Simulation summary

## orthorhombic Ag1 Al4 Pd1 Sr2 (space group No. 38)
r2SCAN results
reflectance (450 nm): 48 %
reflectance (550 nm): 43 %
reflectance (633 nm): 48 %
reflectance (650 nm): 50 %

## hexagonal Ca3 O1 Sn1 (space group No. 194)
r2SCAN results
bulk modulus: 56 GPa

## Hf2Zr3N6 (space group P-3m1)
r2SCAN results
density: 8.89 g/cm³
cohesive energy: 7.13 eV/atom
states at Fermi level: 0.145 per eV per atom

## Ca6Pt2Au (space group Immm)
r2SCAN results
states at the Fermi level: 0.35 per eV per atom

## tetragonal PbCl4 (tetrachloroplumbane) (space group No. 121)
r2SCAN+D3(BJ) results
lowest optical phonon at the zone centre (negative if imaginary): 60.25 cm⁻¹

## monoclinic C8H6MoO3 (space group No. 14)
r2SCAN+rVV10 results
distance to the next valence band: 0.00 eV

## triclinic C9H25NOPbSi2 (space group No. 2)
r2SCAN+rVV10 results
field gradient Vzz (N): -3.51 ×10²¹ V/m²
field gradient's asymmetry (N): 0.14
quadrupole coupling size (N): 1.73 MHz
highest NQR line (N): 1.36 MHz
field gradient Vzz (Pb): -51.4 ×10²¹ V/m²
field gradient's asymmetry (Pb): 0.75

## trigonal BaSi2 (space group P-3m1), at 2 GPa
OFR2 results
density of states within about 0.2 eV of the Fermi level: 0.327 states/eV per atom

## Sr2Sb2O7 (space group Cmc21)
PBEsol results
volume: 14 Å³/atom

## orthorhombic Cu1 Mg1 S3 Y1 (space group No. 62)
a hybrid's calculation of manganese's light (HSE06 ΔSCF on r2SCAN+U's structure, scaled to measurement) results
energy of Mn²⁺'s emission: 1.83 eV

## Fe2CoPt5 (space group Pbam)
r2SCAN results
elastic constant (C44): 126 GPa
elastic constant (C55): 133 GPa
elastic constant (C66): 69.2 GPa

## trigonal Cl6 Fr2 Np1 (space group No. 164)
r2SCAN+rVV10 shifted to the HSE06 gap results
refractive index at long wavelengths: 1.74
electronic permittivity: 3.04
refractive index at 589 nm: 1.77
birefringence at long wavelengths: 0.018
birefringence at 589 nm: 0.019
Abbe number: 40

## monoclinic Cl7 Li2 Mn2 (space group No. 12)
HSE06 results
theoretical band gap: 1.0 eV

## non-crystalline B:H (56 at.% B and 44 at.% H, ρ = 1.771 g/cm³)
r2SCAN+rVV10 results
remark: a learned potential made the glass; the glass is under strong stress; this method failed its lab check; its conductivities tend to be low
Allen-Feldman thermal conductivity (100 K): 0.299 W/(m K)
Allen-Feldman thermal conductivity (150 K): 0.418 W/(m K)
Allen-Feldman thermal conductivity (200 K): 0.532 W/(m K)
Allen-Feldman thermal conductivity (250 K): 0.644 W/(m K)
Allen-Feldman thermal conductivity (400 K): 0.906 W/(m K)
Allen-Feldman thermal conductivity (500 K): 1.01 W/(m K)

## tetragonal Al2 Hf1 Os4 Ta1(113) (space group No. 123)
r2SCAN results
surface energy: 3.0 J/m2

## monoclinic Ge4 Pd3 Pt1 (space group No. 6)
r2SCAN results
states at the Fermi level per eV per atom of its element (Pd 4d): 0.18
states at the Fermi level per eV per atom of its element (Pt 5d): 0.20
states at the Fermi level per eV per atom of its element (Ge 4s): 0.078
states at the Fermi level per eV per atom of its element (Ge 4p): 0.23

## tetragonal Cu1 Ni3 Pt4 (space group No. 123), uniaxial strain ∥ [001]: +2%
LDA results
net magnetic moment: 0.3 μB/atom

## tetragonal GaSb (gallium(III) antimonide) (space group No. 136)
r2SCAN+rVV10 results
quadrupole coupling size (Sb): 19.5 MHz
highest NQR line (Sb): 5.85 MHz

## monoclinic Ba1 Ge2 Zn3 (space group No. 12)
r2SCAN results
plasma frequency: 2.99 eV
rms Fermi velocity: 6.18 ×10⁵ m/s
resistivity times mean free path: 36.2 ×10⁻¹⁶ Ω m²
lowest plasma frequency: 2.19 eV
highest plasma frequency: 3.33 eV
resistivity times mean free path along best axis: 28.9 ×10⁻¹⁶ Ω m²

## tetradymite-type Bi2Se2Te, +2.4% [1-100]/[11-20] shear strain
rVV10 results
lowest optical phonon at the zone centre (negative if imaginary): 39.80 cm⁻¹

## monoclinic Ce1 K3 S6 Tb2 (space group No. 12)
r2SCAN+rVV10 results
remark: 4f levels left out
energy above hull: 4 meV/atom
density: 4.02 g/cm³
net moment without the 4f moments of Tb: 1 μB per formula unit

## Dy3U2Ru4 (space group C2/m)
r2SCAN results
volume: 22 Å³/atom

## rhombohedral La3 O6 Sc1 (space group No. 148)
r2SCAN results
gap slope with pressure: 24.1 meV/GPa
theoretical gap slope with log volume: -3.09 eV
theoretical least direct gap slope with log volume: -3.09 eV
hydrostatic bulk modulus: 129 GPa

## trigonal Cs1 I1 O6 Sn1 (space group No. 149)
r2SCAN results
mean electron effective mass: 0.57 m_e